First-principles data

compound; space group; system; method; remark; result; lab value
TiZrHf2Se8; No. 12; sheet, 1 layer; rev-vdW-DF2; doubtful: it includes the strain energy of another functional's geometry; formation energy -1.23 eV atom⁻¹; -
TlCu2ZrCl8; P-1; -; HSE06; -; calculated bandgap 0.96 eV; -
CeRb2Sb2O6; No. 12; -; r²SCAN + spin-orbit coupling; -; "valence-band spin splitting 0.00 meV; valence-band linear Rashba/Dresselhaus spin-splitting coefficient 0.00 eV Å; conduction-band spin splitting 0.00 meV; linear spin-splitting coefficient of the conduction band 0.00 eV Å"; -
IrCa2O4; No. 65; -; r²SCAN; -; volume 14.3 Å^3/atom; IrCa2O4 (P-62m): volume 11.70 Å³/atom (diffraction)
C16H16; No. 118; -; r²SCAN+rVV10; -; "n-type DOS effective mass 1.2 m₀; electron effective density of states (Nc) at 300 K 3.4e+19 per cm³; gap to the next-higher conduction band 0.05 eV; m_h 10 m₀; hole DOS effective mass 20 m₀; effective valence band density of states (300 K) 2.2e+21 per cm³"; -
Al3Ga4ZnLa2; No. 115; -; r²SCAN; -; "free-carrier plasma energy without interband screening 4.33 eV; smallest eigenvalue of the unscreened plasma frequency tensor 3.17 eV; lowest plasmon excitation energy 13.46 eV; localized surface plasmon resonance quality factor −ε_1/ε_2 at 633 nm 0.09; solar absorptance of an opaque sample 37 %; T_vis of a 10 nm film 16 %"; -
Y3RhIr2; P4/mmm; -; r²SCAN; -; volume 19.9 Å^3/atom; -
orthorhombic NiGe(101) on top of cubic AlAs(110); -; -; r²SCAN+rVV10; -; "shortest interfacial contact distance 2.31 Å; interface dipole potential 0.0475 eV"; -
MoTeO6; No. 148; O_i, in equilibrium with the phases into which the crystal would decompose; r²SCAN with HSE06 band edges; -; defect formation energy at the valence band maximum (q = -2) 8.49 eV; -
HfZr9In2; Pmmm; -; r²SCAN; -; "ρ_calc 7.50 g/cm³; E_compound − E_competing phases 53 meV per atom; atomisation energy per atom 5.35 eV atom⁻¹; electronic density of states at the Fermi level N(E_F) 1.12 per eV per atom"; -
Y4RuSn; C2/c; -; r²SCAN; -; DOS at E_F 0.76 per eV per atom; -
Li4CaB2O6; No. 58; V_B; r²SCAN with HSE06 band edges; -; "(+2/+1) double donor level above the valence band 0.50 eV; (+2/+1) double donor level below the conduction band 6.18 eV; (+1/0) donor level above the valence band 2.29 eV; (+1/0) donor level below the conduction band 4.39 eV; (0/-1) acceptor level above the valence band 2.83 eV; (0/-1) acceptor level below the conduction band 3.85 eV"; -